First-principles data

C10H10Cl2N2S2Zn (C2/c) | r2SCAN+rVV10 shifted to the HSE06 gap | long-wavelength refractive index: 1.89 | electronic contribution to the dielectric constant: 3.57 | real part of the complex refractive index at 589 nm: 1.97 | optical anisotropy Δn in the long-wavelength limit: 0.418 | birefringence at 589 nm: 0.516 | Abbe coefficient: 12
Yb2P2O7 (C2/m, monoclinic) | r2SCAN shifted to the HSE06 gap | long-wavelength refractive index: 1.79 | electronic contribution to the dielectric constant: 3.21 | real part of the complex refractive index at 589 nm: 1.89 | optical anisotropy Δn in the long-wavelength limit: 0.024 | birefringence at 589 nm: 0.028 | direct-transition absorption onset at α = 1 × 10⁴ cm⁻¹: 2.58 eV
C14H12ClIN2O3 (P-1, triclinic) | r2SCAN+rVV10 shifted to the HSE06 gap | long-wavelength refractive index: 1.82 | electronic contribution to the dielectric constant: 3.31 | real part of the complex refractive index at 589 nm: 1.88 | optical anisotropy Δn in the long-wavelength limit: 0.404 | birefringence at 589 nm: 0.460 | Abbe coefficient: 19
K2HgAcF8 (P-1) | r2SCAN shifted to the HSE06 gap | long-wavelength refractive index: 1.62 | electronic contribution to the dielectric constant: 2.61 | real part of the complex refractive index at 589 nm: 1.70 | optical anisotropy Δn in the long-wavelength limit: 0.216 | birefringence at 589 nm: 0.300 | direct-transition absorption onset at α = 1 × 10⁴ cm⁻¹: 2.38 eV
Na2H2P2O7·6H2O (C2/c, monoclinic) | r2SCAN+rVV10 shifted to the HSE06 gap | long-wavelength refractive index: 1.48 | electronic contribution to the dielectric constant: 2.20 | real part of the complex refractive index at 589 nm: 1.49 | optical anisotropy Δn in the long-wavelength limit: 0.015 | birefringence at 589 nm: 0.015 | Abbe coefficient: 87; vs lab value: Na2H2P2O7(H2O)6 (monoclinic): refractive index = 1.4645 (single listed value)
GeSbS (Pnna, orthorhombic) | r2SCAN+rVV10 shifted to the HSE06 gap | long-wavelength refractive index: 3.03 | electronic contribution to the dielectric constant: 9.18 | real part of the complex refractive index at 589 nm: 3.81 | optical anisotropy Δn in the long-wavelength limit: 0.080 | birefringence at 589 nm: 0.137 | direct-transition absorption onset at α = 1 × 10⁴ cm⁻¹: 2.12 eV
C20H14ClN (P-1, triclinic) | r2SCAN+rVV10 shifted to the HSE06 gap | long-wavelength refractive index: 1.89 | electronic contribution to the dielectric constant: 3.58 | real part of the complex refractive index at 589 nm: 1.98 | optical anisotropy Δn in the long-wavelength limit: 0.494 | birefringence at 589 nm: 0.606 | Abbe coefficient: 12
FeAgCsF6 (Pnma, orthorhombic) | r2SCAN+U shifted to the HSE06 gap | long-wavelength refractive index: 1.68 | electronic contribution to the dielectric constant: 2.83 | real part of the complex refractive index at 589 nm: 1.81 | optical anisotropy Δn in the long-wavelength limit: 0.233 | birefringence at 589 nm: 0.433 | direct-transition absorption onset at α = 1 × 10⁴ cm⁻¹: 2.48 eV
PbSr6O8 (Fm-3m, cubic) | r2SCAN shifted to the HSE06 gap | long-wavelength refractive index: 1.87 | electronic contribution to the dielectric constant: 3.49 | real part of the complex refractive index at 589 nm: 1.93 | Abbe coefficient: 19 | direct-transition absorption onset at α = 1 × 10⁴ cm⁻¹: 3.13 eV | calculated onset–gap separation (E_onset − E_gap): 0.18 eV
TaLaNaKO5 (P4/nmm, tetragonal) | r2SCAN shifted to the HSE06 gap | long-wavelength refractive index: 1.83 | electronic contribution to the dielectric constant: 3.36 | real part of the complex refractive index at 589 nm: 1.86 | optical anisotropy Δn in the long-wavelength limit: 0.006 | birefringence at 589 nm: 0.009 | Abbe coefficient: 42
TiCr2Rb2Se6 (C2/m, monoclinic) | r2SCAN+rVV10 shifted to the HSE06 gap | long-wavelength refractive index: 2.87 | electronic contribution to the dielectric constant: 8.24 | real part of the complex refractive index at 589 nm: 2.81 | optical anisotropy Δn in the long-wavelength limit: 0.599 | birefringence at 589 nm: 0.100 | direct-transition absorption onset at α = 1 × 10⁴ cm⁻¹: 1.42 eV
VSr2O4 (P2_1/c, monoclinic) | r2SCAN+U shifted to the HSE06 gap | long-wavelength refractive index: 1.88 | electronic contribution to the dielectric constant: 3.52 | real part of the complex refractive index at 589 nm: 1.92 | optical anisotropy Δn in the long-wavelength limit: 0.049 | birefringence at 589 nm: 0.058 | Abbe coefficient: 23; vs lab value: VSr2O4 (I4/mmm): electronic permittivity = 5.83 (polycrystal, 280 K, Lorentz fit to infrared reflectivity)
RuAcCa2O6 (Pc, monoclinic) | r2SCAN shifted to the HSE06 gap | long-wavelength refractive index: 2.19 | electronic contribution to the dielectric constant: 4.80 | real part of the complex refractive index at 589 nm: 2.31 | optical anisotropy Δn in the long-wavelength limit: 0.028 | birefringence at 589 nm: 0.042 | Abbe coefficient: 10
GdCrO4 (I4122) | r2SCAN+U shifted to the HSE06 gap | long-wavelength refractive index: 2.18 | electronic contribution to the dielectric constant: 4.74 | real part of the complex refractive index at 589 nm: 2.56 | optical anisotropy Δn in the long-wavelength limit: 0.165 | birefringence at 589 nm: 0.145 | direct-transition absorption onset at α = 1 × 10⁴ cm⁻¹: 2.31 eV
ZnSrBaO3 (Cmcm, orthorhombic) | r2SCAN shifted to the HSE06 gap | long-wavelength refractive index: 1.86 | electronic contribution to the dielectric constant: 3.48 | real part of the complex refractive index at 589 nm: 1.91 | optical anisotropy Δn in the long-wavelength limit: 0.059 | birefringence at 589 nm: 0.063 | Abbe coefficient: 28
Zn3MgS4 (I-42m, tetragonal) | r2SCAN shifted to the HSE06 gap | long-wavelength refractive index: 2.20 | electronic contribution to the dielectric constant: 4.85 | real part of the complex refractive index at 589 nm: 2.28 | optical anisotropy Δn in the long-wavelength limit: 0.000 | birefringence at 589 nm: 0.000 | Abbe coefficient: 21
Zr2N2Se (Immm, orthorhombic) | r2SCAN shifted to the HSE06 gap | long-wavelength refractive index: 2.72 | electronic contribution to the dielectric constant: 7.42 | real part of the complex refractive index at 589 nm: 2.94 | optical anisotropy Δn in the long-wavelength limit: 0.375 | birefringence at 589 nm: 0.507 | direct-transition absorption onset at α = 1 × 10⁴ cm⁻¹: 2.55 eV
Fe8Ba6S15 (I4/m, tetragonal) | r2SCAN shifted to the HSE06 gap | long-wavelength refractive index: 2.76 | electronic contribution to the dielectric constant: 7.60 | real part of the complex refractive index at 589 nm: 3.42 | optical anisotropy Δn in the long-wavelength limit: 0.281 | birefringence at 589 nm: 2.802 | direct-transition absorption onset at α = 1 × 10⁴ cm⁻¹: 1.20 eV
CrCs5Cl8 (Cmmm, orthorhombic) | r2SCAN+U+rVV10 shifted to the HSE06 gap | long-wavelength refractive index: 1.55 | electronic contribution to the dielectric constant: 2.39 | real part of the complex refractive index at 589 nm: 1.57 | optical anisotropy Δn in the long-wavelength limit: 0.009 | birefringence at 589 nm: 0.011 | Abbe coefficient: 36
AuLi2PS4 (I-4, tetragonal) | r2SCAN shifted to the HSE06 gap | long-wavelength refractive index: 2.34 | electronic contribution to the dielectric constant: 5.45 | real part of the complex refractive index at 589 nm: 2.46 | optical anisotropy Δn in the long-wavelength limit: 0.094 | birefringence at 589 nm: 0.130 | Abbe coefficient: 13
VNa3O3S (R3c, rhombohedral) | r2SCAN shifted to the HSE06 gap | long-wavelength refractive index: 1.88 | electronic contribution to the dielectric constant: 3.53 | real part of the complex refractive index at 589 nm: 1.94 | optical anisotropy Δn in the long-wavelength limit: 0.103 | birefringence at 589 nm: 0.142 | Abbe coefficient: 19
Zn3FeCr8Se16 (R3m) | r2SCAN shifted to the HSE06 gap | long-wavelength refractive index: 2.98 | electronic contribution to the dielectric constant: 8.88 | real part of the complex refractive index at 589 nm: 3.32 | optical anisotropy Δn in the long-wavelength limit: 0.107 | birefringence at 589 nm: 0.377 | direct-transition absorption onset at α = 1 × 10⁴ cm⁻¹: 1.42 eV
PaSc2Cs2Te6 (C2/m, monoclinic) | r2SCAN+rVV10 shifted to the HSE06 gap | long-wavelength refractive index: 2.39 | electronic contribution to the dielectric constant: 5.71 | real part of the complex refractive index at 589 nm: 2.64 | optical anisotropy Δn in the long-wavelength limit: 0.211 | birefringence at 589 nm: 0.402 | direct-transition absorption onset at α = 1 × 10⁴ cm⁻¹: 2.07 eV
Ca5SbP2 (I4/mcm, tetragonal) | r2SCAN+rVV10 shifted to the HSE06 gap | long-wavelength refractive index: 3.10 | electronic contribution to the dielectric constant: 9.59 | real part of the complex refractive index at 589 nm: 3.26